Computed values

Ti2In [Cmcm, orthorhombic]; DFT-r2SCAN; largest magnetic moment from the spin density integrated over an atomic sphere 0.97 μB
BaAgSbSe3 [P21/m]; r2SCAN+rVV10 shifted to the HSE06 gap; refractive index n at 19° from [100] (λ = 589 nm) 3.58; principal refractive index at 589 nm (axis inclined 35° to c) 3.69; n (E ∥ b, λ = 589 nm) 4.04
Na3MoCl6 [P-31c], at 300 K; r2SCAN+U+rVV10; percentage ratio of third-order to harmonic forces under classical thermal sampling 25; percent 4-phonon contribution to τ⁻¹ of heat-carrying phonons 14; Wigner coherence term as a percentage of total κL 26
ZrNi6Zn [P-6m2]; SevenNet-l3i5 (machine-learned potential) (remark: without LO-TO splitting); highest optical phonon frequency at Γ 281 1/cm
Hg3BeSe4 [I-42m]; r2SCAN+rVV10; electron effective mass 0.05 m_e
Dy3Au3As4 [I-43d, cubic]; DFT-r2SCAN (remark: 4f moments left out); magnetic moment 0.00 μB/atom
hexagonal GaP, S atom occupying a P lattice site (SP); DFT-HSE06; donor level (0/+) above Ev 2.14 eV; donor level (0/+) below Ec 0.02 eV [experiment: GaP (phase not stated): defect level above the valence band = 2.2437 eV (for S, 4.2 K, donor level, counted from valence band top, free-to-bound photoluminescence), defect level below the conduction band = 107 meV (for S, 20 K, donor, P site, infrared absorption)]
YAg2Al5 [Immm, orthorhombic]; DFT-r2SCAN; Vzz(Y) 5.85 ×10²¹ V/m²; EFG asymmetry parameter η at the Y site 0.38; Vzz(Ag) 1.48 ×10²¹ V/m²; EFG asymmetry parameter η at the Ag site 0.07
MnFe2Al [I4/mmm]; optB86b-vdW; highest spin moment of any atom 2.153 μB
LiNbO3-type ZnSnO3 [R3c, rhombohedral]; DFT-r2SCAN; electron effective mass 0.22 m_e
Y6GeAs2S3 [C2/m, monoclinic]; DFT-r2SCAN; unscreened free-carrier plasma energy ħω_p 4.28 eV; minimum unscreened plasma energy over polarizations 4.21 eV; lowest plasmon energy 16.84 eV; solar absorptivity of the opaque material 61 %; light transmittance τv of a 10 nm layer 56 %; spectral width of the indefinite-permittivity range 0.00 eV
ZrPt3Ge2Si2 [Pm, monoclinic]; mBEEF (remark: doubtful: it includes the strain energy of another functional's geometry); formation enthalpy -0.52 eV atom⁻¹
TlMn2Se4 [P2/m]; DFT-HSE06; calculated single-spin-channel band gap 1.44 eV
fcc Cu(110) grown on sillenite-type Bi12SiO20(110); r2SCAN+rVV10; minimum distance across the interface d_min 1.92 angstrom; interface dipole (ID) 0.54 eV
ErBi [Fm-3m]; r2SCAN+rVV10; DOS(EF) (with SOC) 0.14 per eV per atom
Fe6Al2B(11-20) surface [P-62m, hexagonal], Fe termination above 2 Fe; DFT-r2SCAN; work function 4.58 eV
K2Ti4O9 [C2/m, monoclinic], at 8 GPa; DD-r2SCANH; calculated smallest valence-to-conduction band gap at the same k-point 6.009 eV [experiment: K2Ti4O9 (C2/m) at ambient pressure: band gap = 3.54 eV (optical absorption edge)]
YRhTe [F-43m, cubic], temperature: 600, carriers: holes, doping: 19; DFT-r2SCAN; p-type power factor anisotropy at 600 K (AMSET, best-axis peak over worst-axis value at the same doping) 1.0; peak p-type ZT at 600 K with an assumed lattice thermal conductivity 0.94; DP constant for holes 1.3 eV; ε_inf specified in the AMSET settings 14.8
monoclinic HfO2, vacancy–vacancy complex (VO–VHf); DFT-HSE06; metastable double acceptor level (2-/-) above Ev 1.46 eV; metastable double acceptor level (2-/-) below Ec 4.22 eV
Sr2ZnPtO6 [I4/m, tetragonal]; DFT-r2SCAN; mean Bader basin volume V_Bader of Sr 15.8 Å3; mean Bader basin volume V_Bader of Zn 8.0 Å3; mean Bader basin volume V_Bader of Pt 10.9 Å3; mean Bader basin volume V_Bader of O 12.2 Å3
Ba2FeRhO6 [Fm-3m, cubic]; r2SCAN+U; 5p orbital population per Ba atom (occupied states) 5.9; occupied Ba 5p band center relative to the Fermi level -10.78 eV; 3d orbital population per Fe atom (occupied states) 5.7; occupied Fe 3d band center relative to the Fermi level -6.09 eV; 4d orbital population per Rh atom (occupied states) 6.8; occupied Rh 4d band center relative to the Fermi level -4.24 eV
BaSrAu3Pb4As [Pmm2, orthorhombic]; DFT-HSE06; formation enthalpy -0.41 eV atom⁻¹
Na3Cr2PaSe6 [C2/m]; DFT-r2SCAN; occupied Se 4p band center relative to the Fermi level -3.52 eV
Tl4MnSnF12 [R-3m, rhombohedral], at 6 GPa; DFT-PBEsol; highest spin moment of any atom 2.624 μB